| Crystal | Space group | Case | Theory | Remark | Result | experimental value |
|---|---|---|---|---|---|---|
| LuInO₃ | P6₃cm, hexagonal | - | r2SCAN | - | refractive indices for light polarised (across c) 2.028; refractive indices for light polarised (along c) 2.069 | - |
| Ag₂GeS₃ | Cc, monoclinic | - | HSE06 | - | calculated band gap 1.5 eV | Ag2GeS3 (Cmc21): band gap 2.04 eV (powder, UV-vis diffuse reflectance) |
| Mg₄InBi | P4/mmm, tetragonal | - | r2SCAN | - | elastic constant (C11) 81.1 GPa; elastic constant (C12) 16.6 GPa; elastic constant (C13) 23.2 GPa; elastic constant (C33) 74.4 GPa; elastic constant (C44) 29.6 GPa; elastic constant (C66) 24.4 GPa | - |
| P63/mmc NiSb(0001) on R-3m TlErS2(0001) | - | - | r2SCAN+rVV10 with HSE06 band edges | this method failed a lab check: a barrier's change between two metals on one substrate; 4f levels left out | electron barrier 0.336 eV; hole barrier 1.48 eV | - |
| AuBi | P63/mmc | - | HSE06 | doubtful | mean Fermi velocity 9.563 10⁵ m/s | - |
| Na₅AuCl₄ | I4/mmm, tetragonal | - | r2SCAN shifted to the HSE06 gap with spin–orbit coupling | - | calculated onset above band gap 0.84 eV; onset of direct absorption at 10 per μm 3.13 eV; direct absorption at 589 nm 0.00 per μm; efficiency of an ideal solar cell 0.5 μm thick by direct absorption 2.7 % | - |
| AgVOF4 | P21/c | - | r2SCAN with spin–orbit coupling | - | r2SCAN gap with the coupling 1.74 eV | - |
| Au₂ZnSiTe₄ | I4̄2m, tetragonal | - | HSE06 | - | energy of formation -0.2 eV per atom | - |
| Ag₉Cu | P4/m, tetragonal | +1.5% equibiaxial strain in (100) | EAM (force field) | - | volume 17 Å³ per atom | - |
| AgInW₂O₈ | P2/c, monoclinic | N_O, Wyckoff position 4g (0.38, 0.12, 0.9) | r2SCAN with HSE06 band edges | - | zero phonon line (electron capture at charge 0) 2.69 eV; relaxation energy (electron capture at charge 0) 0.51 eV; mean phonon energy (electron capture at charge 0) 69 meV; lower bound on the Huang Rhys factor (electron capture at charge 0) 7.3; classical barrier to nonradiative capture (electron capture at charge 0) 2.34 eV; emission peak if radiative (electron capture at charge 0) 2.18 eV | - |
| Cs2Ce2Se5 | Cmce | - | r2SCAN+rVV10 shifted to the HSE06 gap | - | calculated onset above band gap 0.00 eV; onset of direct absorption at 10 per μm 1.32 eV; direct absorption at 589 nm 21 per μm; efficiency of an ideal solar cell 0.5 μm thick by direct absorption 33.3 % | - |
| C14H18CdO12S2 | P-1 | - | r2SCAN+rVV10 | - | energy of formation -0.6 eV per atom | - |